First-principles data

[r2SCAN+rVV10] CaIrO6Re (P21): density = 7.97 g/cm³, energy above competing phases = 92 meV/atom, cohesive energy = 5.74 eV/atom
[r2SCAN+rVV10] Lu2OSe2 (P21/c): density = 8.25 g/cm³, energy above competing phases = 65 meV/atom, cohesive energy = 6.17 eV/atom
[PBE] As2TeYb5 (I4/mcm): volume = 27.0 Å³ per atom
[LDA] CoSb2O4 (P42/mbc): largest spin moment on one atom = 2.450 μB [experiment: ordered moment 3.73 μB (for Co)]
[r2SCAN] Cl3Li2Na (Cmc21): density = 1.74 g/cm³, energy above competing phases = 33 meV/atom, cohesive energy = 3.40 eV/atom
[r2SCAN] F3La (Pmmn): electronic permittivity by r2SCAN = 2.98
[HSE06] Cr3FeS6 (R3): calculated least direct gap = 1.78 eV, density = 3.54 g/cm³
[r2SCAN] Ti2SnO6 (C222): formation energy = -2.61 eV per atom